Calculated properties

Crystal; Symmetry; System; Method; Remark; Result; measured
lanthanum silver silicide (LaAg₂Si₂); I4/mmm; -; DFT-r2SCAN; without LO-TO splitting; highest Γ-point phonon frequency 425 1/cm; -
intermetallic MnCoPtGa; F4̄3m; (110)-oriented surface, 4.2 Å film; DFT-HSE06; -; E_vac − EF 4.40 eV; -
CsRbGeSe2S; C2/m; -; r²SCAN+rVV10; -; "density of states effective mass for electrons 1.2 m_e; 300 K effective density of conduction-band states NC 3.3e+19 per cm³; spacing of the two lowest CBs 0.70 eV; valence-band hole effective mass 2.3 m_e; density-of-states mass md* for holes 2.7 m_e; effective density of states in the valence band at 300 K 1.1e+20 per cm³"; -
cesium potassium molybdenum bromide (Cs₂KMoBr₆); Fm3̄m; -; DFT-r2SCAN; -; "hole eff. mass (directional harmonic avg.) 2.818 m_e; G_VRH 8.10 GPa; Hill-averaged Young's modulus 21.03 GPa; elastic stiffness constant C11 41.57 GPa; elastic stiffness constant C12 5.31 GPa; elastic stiffness constant C44 4.39 GPa"; -
strontium palladium gold silicide (Sr₃Pd₂Au₂Si₄); Immm; -; DFT-r2SCAN; -; "energy width ΔE of the hyperbolic window 0.15 eV; avg. Im ε_inter for λ from 800 to 2500 nm 27"; -
CsRbAs2S4; C2; -; r²SCAN+rVV10; -; "average volume of cesium atoms by Bader partitioning 38.9 Å3; average volume of rubidium atoms by Bader partitioning 30.7 Å3; average volume of arsenic atoms by Bader partitioning 24.3 Å3; average volume of sulfur atoms by Bader partitioning 33.2 Å3"; -
scheelite-type BaWO4; I41/a; +1% biaxial strain in the (001) plane; DFT-r2SCAN; -; total (electronic + ionic) dielectric constant 8.8; unstrained BaWO4 (I41/a): static permittivity 8.2 (ceramic, microwave)
Ti₄ZnC₂P; P6̄m2; -; r²SCAN+SOC; -; calculated energy band gap 0.00 eV; -
K2GeF6; P-3m1; As on Ge's site, in the growth that favours it most; r²SCAN with HSE06 band edges; further charges may be stable; "formation energy E_f of the defect with charge +1 for a Fermi level at the top of the valence band -4.75 eV; formation energy E_f of the defect with charge 0 for a Fermi level at the top of the valence band 0.85 eV; formation energy E_f of the defect with charge -1 for a Fermi level at the top of the valence band 6.44 eV"; -
lanthanum antimonide (La₇Sb); Fm3̄m; -; DFT-r2SCAN; -; "shear modulus G 20.7 GPa; modulus of elasticity in tension 51.4 GPa; Poisson coefficient 0.24; density 6.81 g cm⁻³; hydrostatic bulk modulus 33.2 GPa; AU 0.34"; -
intermetallic VNi₄Al₃; P4/mmm; -; DFT-r2SCAN; -; mean atomic volume 11.9 Å3/atom; -
Sr₃Cu₂Sc₂O₅S₂; I4/mmm; -; DFT-r2SCAN; -; formation enthalpy -2.66 eV per atom; -
intermetallic Ti₃Al₅; Cmmm; -; DFT-r2SCAN; -; "worst-axis resistivity scaling figure of merit ρ0 × λ 15.9 ×10⁻¹⁶ Ω m²; degree of transport spin polarisation -2 %"; -
Y2ScCu3; P4/mmm; (101) surface, 6.4 Å film; SevenNet-l3i5 (machine-learned potential); -; surface energy σ 0.96 J/m2; -
Ti3Sn; Cmcm; -3% biaxial strain in the (001) plane; DFT-r2SCAN; -; "unit cell dimension a 5.561 angstrom; b-axis length 10.18 angstrom; unit cell dimension c 4.827 angstrom; density 6.378 g cm⁻³; avg. NN distance rNN 2.738 angstrom; minimum distance from Ti to its nearest neighbors 2.692 angstrom"; "Ti3Sn (Cmcm): a = 5.87, b = 10.37, c = 4.76 Å (93 K, powder X-ray diffraction, on the paper's own axes); unstrained Ti3Sn (P63/mmc): density 6 g/cm³"
CuAl₃As₂Se₂; P4̄m2; -; MPB, on r²SCAN with the gap of HSE06; -; minimum pitch between two waveguides at 1550 nm 1443 nm; -